First-principles data

Bi4ZnSi3O13 in P63 by r²SCAN => D_calc 7.23 g/cc, energy relative to the most stable decomposition products 61 meV per atom, cohesive energy of the solid 5.00 eV atom⁻¹
YPdSn₂ in P4/nmm, no. 129 by PBEsol => V/N 22 Å³/atom
NbCoRuZn in F-43m by r²SCAN => first-neighbor distance r(Co–Zn) 2.61 Å, first-neighbor distance r(Nb–Co) 2.61 Å, first-neighbor distance r(Nb–Ru) 2.61 Å
P63/mmc Ta2AlC(0001) on P63/mmc GaSe(0001) by r2SCAN+rVV10 => shortest interfacial contact distance 2.54 Å, interfacial dipole energy 0.0350 eV
m-ZrO₂, V_{Zr}-V_{O} associate by HSE06 (remark: the host may rearrange around v_O–v_Zr(0)) => metastable acceptor ionization energy (0/-) 1.95 eV, metastable (0/-) acceptor level below the conduction band 3.26 eV
ordered GaAs₀.₂₅P₀.₇₅ in P4̄3m, no. 215, Mn_{Ga} by r2SCAN with HSE06 band edges => acceptor ionization energy (0/-) 0.37 eV, (0/-) acceptor level below the conduction band 1.57 eV
minyulite (KAl₂(PO₄)₂F·4H₂O) by r2SCAN+rVV10 => hole effective mass along [010] 16 m0, hole mass along the a-axis 18 m0
Pr₂Pd₂O₇ in Fd3̄m, no. 227 by r²SCAN (remark: 4f levels left out) => E_above_hull 0.0 meV per atom, D_calc 7.06 g/cc
Rh₃PtAl₄ in Pmmm, no. 47 by r²SCAN => lowest Γ-point phonon frequency excluding acoustic modes (imaginary reported as negative) 96.47 cm-1
Mg₂CdTeSe₂ in Cmc2₁, no. 36 by DD-RSH-CAM with spin-orbit coupling => theoretical energy gap 3.3 eV
Ca₆Ge₂NF in Fm3̄m, no. 225 by r2SCAN+SOC (remark: The undoped crystal's own electrons and holes change the coefficient by 10 μV/K or more up to 10¹⁸ per cm³ at 600 K and up to 10¹⁹ at 900 K, and the second set's often at heavier doping and lower temperature too. Those values hang on the gap, and on giving electrons and holes the same relaxation time. r2SCAN usually makes a gap too narrow. HSE06 gives these bands a gap of 0.66 eV) => S (undoped, 300 K) -15 μV K⁻¹, S (undoped, 600 K) 17 μV K⁻¹, S (undoped, 900 K) 32 μV K⁻¹
Ba₃Pt₇B₂ in R3̄m, no. 166 by r²SCAN (remark: metallic, and in good metals electrons carry most of the heat) => electron thermal conductivity ke at 300 K (WF law) 26 W/(m·K), Pugh's ductility index (B/G) 2.50, longitudinal sound velocity 3.75 km/s, S-wave velocity VS 1.91 km/s, average speed of sound 2.15 km/s, TD 241 K, minimum lattice thermal conductivity 0.60 W/(m·K)
Tm₄Si₂O₇S₃ in I4₁/amd, no. 141 by HSE06 (remark: 4f levels left out) => theoretical energy gap 3.6 eV
Mo3Te4 in R-3 by MS1 => V/N 25 Å³/atom; vs lab value: volume 24.94 Å³/atom (293 K, diffraction)
Cs₂KNp₃S₈ in R3m, no. 160 by r2SCAN+rVV10 shifted to the HSE06 gap => theoretical absorption onset relative to the band gap 0.07 eV, absorption threshold for vertical transitions at α = 10 μm⁻¹ 1.63 eV, α_direct at λ = 589 nm 8.1 per μm, ideal solar cell efficiency for a 0.5 μm thick absorber with direct absorption only 31.3 %
La₆C₂NCl₃ in C2/m, no. 12 by r²SCAN => reflectance dip wavelength 520 nm, reflectance at the local minimum of the reflection spectrum 16 %
WRuB in C2/m, no. 12 by r²SCAN => unscreened Drude plasma frequency ħω_p 4.92 eV, lowest principal unscreened plasma frequency 4.44 eV, absorptance averaged over the solar spectrum in the opaque limit 42 %, daylight transmission at 10 nm thickness 14 %, bandwidth of hyperbolic dispersion 0.00 eV, mean imaginary dielectric constant ε₂ due to interband transitions at wavelengths of 800 to 2500 nm 34
Ca₂CoSbO₆(001) surface in P2₁/c, no. 14, terminated by 2 O, with CoSb beneath, from the bulk band edges by r2SCAN+U => surface electron affinity 4.9 eV
HfZrSiGeO8 in I-4m2 by PBEsol => ΘD (elastic) 584.2 K
Sr2AuGa3Al4 in P-4m2 by r²SCAN => interband imaginary permittivity ε″ at 0.5 eV 42, interband imaginary permittivity ε″ at 0.75 eV 25, interband imaginary permittivity ε″ at 1 eV 22, interband imaginary permittivity ε″ at 1.25 eV 22, interband imaginary permittivity ε″ at 1.5 eV 22, interband imaginary permittivity ε″ at 2 eV 27
Si₅As₂ in C2/m, no. 12, temperature: 300 by Boltzmann equation in the hybrid HSE06 => HSE06-BTE ⟨κl⟩ at 300 K 33.13 W/(m·K), lattice thermal conductivity along the least conductive direction at 300 K (BTE, HSE06) 17.92 W/(m·K), κL,max/κL,min at 300 K (HSE06, BTE) 3.24, HSE06-BTE average phonon linewidth normalized by frequency at 300 K 0.40 %, wave-like tunneling fraction of κL at 300 K from the Boltzmann transport equation with HSE06 0.00 %
CaPbLa₂O₆ in R3, no. 146 by r²SCAN => first-neighbor distance r(Pb–O) 2.16 Å, first-neighbor distance r(Ca–O) 2.28 Å, first-neighbor distance r(La–O) 2.36 Å
FrPaO₃ in Pm3̄m, no. 221 by r²SCAN => V/N 18 Å³/atom
MgAg2Sn in P4/mmm by PBEsol+SOC => V/N 19 Å³/atom